compound, symmetry, case, functional, remark, result, experimental value
O4 Ru1, #15, at 3 GPa, G0W0+BSE, -, E_opt (first bright exciton) 3.692 eV, -
Be1 S5 Zn4, #119, -, r²SCAN, -, zz component of the Be electric-field-gradient tensor in its principal axis system 0.19 ×10²¹ V/m²; electric field gradient asymmetry η at the beryllium nucleus 0.00; magnitude of the Be quadrupole coupling constant 0.243 MHz; highest Be NQR frequency 0.122 MHz, -
hcp Lu, -, -, r²SCAN, -, mean atomic volume 29 Å^3/atom, volume 29.50 Å³/atom (diffraction)
Hf4 Ir3 Rh1, #139, -, r²SCAN, -, "ħω_p 4.88 eV; vF,rms 5.09 ×10⁵ m/s; λ × ρ0 11.1 ×10⁻¹⁶ Ω m²; smallest intraband plasma frequency 3.91 eV; maximum plasma frequency 5.29 eV; resistivity scaling figure of merit ρλ for the best axis 9.77 ×10⁻¹⁶ Ω m²", -
Al4 Ba1 Sr1, #44, -, r²SCAN, -, absorption cross section per unit volume of a small sphere in water from 400 to 700 nm 10 μm²/μm³; absorption cross section per unit volume of a small sphere in water from 700 to 1350 nm 3.2 μm²/μm³, -
Cs3 F5 Zn1, #140, -, r²SCAN, -, mean atomic volume 22 Å^3/atom, -
Gd3Te2Se2, C2/m, -, r2SCAN+rVV10, -, DOS at EF with SOC 0.32 per eV per atom, -
Se1 Si1, #36, -, r2SCAN+D4, -, "four-phonon scattering rate of heat-carrying phonons normalized to their total rate at 300 K (Boltzmann equation, r2SCAN functional) 15.8 %; phonon mean free path at which the normalized cumulative κL reaches 0.5 (BTE with r2SCAN, T = 300 K) 21.4 nm", -
BaZnF4(010) covered by ZnWO4(110), -, -, r2SCAN+rVV10, -, work of separation 0.640 J/m²; minimum distance across the interface d_min 1.98 angstrom; interface dipole barrier 0.697 eV, -
O6 Rh1 Sb1 Sn1, #102, at 300 K, r²SCAN, -, a-axis lattice thermal conductivity 30 W/m·K; lattice thermal conductivity κl in the b direction 30 W/m·K; κL along c 43 W/m·K, -
Mg1 Ru2 Te5, #4, -, r2SCAN+rVV10, -, ΔHf -0.5 eV/atom, -
Ag1 Hg2 In1 Se4, #8, -, r2SCAN+rVV10, -, modulus of rigidity 12 GPa; elastic modulus (E) 33 GPa, -
Ba6 N1 P1 Sb2, #14, -, r2SCAN+rVV10, -, formation energy relative to the convex hull 64 meV/atom; E_coh per atom 3.87 eV/atom; density 4.92 g/cm3; SOC-corrected formation energy -1.143 eV/atom, -
Ge2 Sn1 Zr5, #140, Sn-119 Moessbauer spectrometry, r²SCAN, -, chemical isomer shift of tin relative to SnO2 or CaSnO3 1.61 mm/s; quadrupole splitting ΔEQ of Sn -0.24 mm/s; zz component of the Sn electric-field-gradient tensor in its principal axis system 2.91 ×10²¹ V/m²; electric field gradient asymmetry η at the tin nucleus 0.00, -
As1 P3 Sn2 Zn2, #5, "Ni_Sn, in the growth that favours it most", r2SCAN with HSE06 band edges, further charges may be stable, defect formation energy of the +2 charge state for EF at the valence band edge 2.26 eV; defect formation energy of the -1 charge state for EF at the valence band edge 2.34 eV; defect formation energy of the -2 charge state for EF at the valence band edge 3.32 eV; defect formation energy of the -3 charge state for EF at the valence band edge 5.04 eV, -
As2 Ho1 O2 Tb1 Zn2, #99, -, r²SCAN, -, zz component of the Zn electric-field-gradient tensor in its principal axis system -0.86 ×10²¹ V/m²; electric field gradient asymmetry η at the zinc nucleus 0.44; magnitude of the Zn quadrupole coupling constant 2.54 MHz; highest Zn NQR frequency 0.737 MHz, -